{"compound": "A15 V3Ge", "space_group": "Pm-3n", "measured": "a = 4.783 Å (Cr3Si type)", "method": "r2SCAN meta-GGA", "length of lattice vector a [Å]": 4.736}
{"compound": "Pb3O4", "space_group": "Pbam", "measured": "Pb3O4 (P42/mbc): density = 9070 kg/m³ (293 K)", "method": "r2SCAN meta-GGA", "length of lattice vector a [Å]": 6.953, "unit-cell edge length b [Å]": 9.947, "lattice constant c [Å]": 3.449, "density [g/cm³]": 9.544, "⟨dNN⟩ [Å]": 2.227, "shortest bond length from O to its first coordination sphere [Å]": 2.162}
{"compound": "AlBN2", "space_group": "P-4m2, #115", "system": "at 2.5 GPa", "method": "r2SCAN meta-GGA", "length of lattice vector a [Å]": 2.792, "lattice constant c [Å]": 4.102, "density [g/cm³]": 3.417, "⟨dNN⟩ [Å]": 1.690, "shortest bond length from B to its first coordination sphere [Å]": 1.644, "longest center-to-vertex distance in the B coordination polyhedron [Å]": 1.644}
{"compound": "W4Ag", "space_group": "I4/m, #87", "method": "r2SCAN meta-GGA", "length of lattice vector a [Å]": 7.114, "lattice constant c [Å]": 3.195, "density [g/cm³]": 17.32, "⟨dNN⟩ [Å]": 2.728}
{"compound": "FeIr7", "space_group": "Fm-3m, #225", "system": "at 20 GPa", "method": "r2SCAN meta-GGA", "remark": "not the ground state", "length of lattice vector a [Å]": 7.534, "density [g/cm³]": 21.77, "⟨dNN⟩ [Å]": 2.664, "shortest bond length from Ir to its first coordination sphere [Å]": 2.664, "longest center-to-vertex distance in the Ir coordination polyhedron [Å]": 2.664, "volume change [%]": -5.000}
{"compound": "Eu2O2(SO4)", "space_group": "C2/c, #15", "method": "PBE+D3", "length of lattice vector a [Å]": 13.683, "unit-cell edge length b [Å]": 4.225, "lattice constant c [Å]": 8.200, "β angle [degrees]": 107.84}
{"compound": "Na2MoO4", "space_group": "Fd-3m", "measured": "a = 9.109 Å (298 K, diffraction)", "method": "LAK", "length of lattice vector a [Å]": 9.027}
{"compound": "pyrite-type OsTe2", "measured": "a = 6.398 Å (pyrite type (C2))", "method": "DFT (PBE)", "length of lattice vector a [Å]": 6.469}